Computed values

Task: estimate the an estimate of Ce³⁺'s light (PBEsol ΔSCF and a learned potential's force constants, scaled to measurement) result for orthorhombic YOBr (Pmmn, #59).
Answer: estimated energy of Ce³⁺'s 5d-4f emission 3.31 eV